Within rev-vdW-DF2, Li2GeI4 (I4/mmm) is found to have a calculated band-gap energy of 0.97 eV.

GeSiO4 (Cm) (Cm order with 75% unlike pairs) was studied in PBE0@PBE, where its calculated band-gap energy equals 7.22 eV.

PbSnBeMgP4 (Aem2, #39) was studied in SG4, where its calculated band-gap energy equals 0.24 eV.

Pt2GaSn (Pnma) was studied in r2SCAN, where its calculated band-gap energy equals 0.00 eV.

Within HSE06, Ce3LiS6 (Cmc21, #36) is found to have a calculated band-gap energy of 0.50 eV.

ZnPb2SeS2 (C2/c, #15) (fixed Pb2SnSeS2 cell) was studied in r2SCAN, where its calculated band-gap energy equals 0.63 eV.

Zn2Rb2Te2S (C2/m, #12) was studied in r2SCAN+rVV10, where its calculated band-gap energy equals 1.87 eV.

Dy2PmNa3Te6 (C2/m, #12) was studied in HSE06 (remark: 4f levels left out), where its calculated band-gap energy equals 1.74 eV.

GaAl6P3As4 (R3m, #160) was studied in HSE06, where its calculated band-gap energy equals 1.84 eV.

r-BN (R3m, #160) ([1-100], [11-20] shear strain component = +3%) was studied in HSE06, where its calculated band-gap energy equals 5.25 eV. In the lab, unstrained BN (3-layer polytype, R3m) shows an optical gap of 5.95 eV (8 K, micro-photoluminescence).

FeCu2SiSe4 (Fmm2, #42) was studied in HSE06, where its calculated band-gap energy equals 1.73 eV.

Within HSE06, C18H36Cl4N8O6Pt (P-1, #2) is found to have a calculated band-gap energy of 3.29 eV.

InRbS2 (C2/c, #15) (structure from r2SCAN with the rVV10 vdW correction) was studied in B3LYP, where its calculated band-gap energy equals 3.55 eV.

VO2At (Cmcm, #63) (fixed TaO2At cell) was studied in HSE06+D3(BJ), where its calculated band-gap energy equals 0.00 eV.

Os4ThSb12 (Im-3, #204) was studied in r2SCAN, where its calculated band-gap energy equals 0.62 eV.

CaRb2P2O6 (R-3m, #166) was studied in r2SCAN, where its calculated band-gap energy equals 5.55 eV.

Within mTASK, BaTa2S6 (C2/m) (+2% biaxial strain in the (100) plane, other dimensions held) is found to have a calculated band-gap energy of 1.94 eV.

Within BEEF-vdW, Sr3CaAg8 (C2) (at 2 GPa) is found to have a calculated band-gap energy of 0.00 eV.

CoCuIn (I4mm) (at 8 GPa) was studied in HISS, where its calculated band-gap energy equals 0.00 eV.

Ba3In2O6 (I4/mmm) (+2% uniaxial strain along [110], other dimensions held) was studied in AM05, where its calculated band-gap energy equals 0.90 eV. In experiments on unstrained Ba3In2O6 (tetragonal, I4/mmm), the band gap is 2.8 eV (powder).

Ag2RuF6 (C2/m) was studied in HSE06, where its calculated band-gap energy equals 2.40 eV.

Within HSE06, NbK3Br2Cl6 (C2/m, #12) is found to have a calculated band-gap energy of 1.89 eV.

Within HSE06@PBE, Ga5PAs4 (Imm2, #44) ((001)-plane biaxial strain: +3%, cell clamped out of plane) is found to have a calculated band-gap energy of 0.86 eV. In experiments on GaP0.2As0.8 (alloy, F-43m), the band gap is 1.67 eV (polycrystal, 1e+17 carriers per cm³, 300 K, direct, electroreflectance).

Within GW (G0W0 from HSE06), Hg4MgTe5 (I-4m2, #119) is found to have a calculated band-gap energy of 0.66 eV.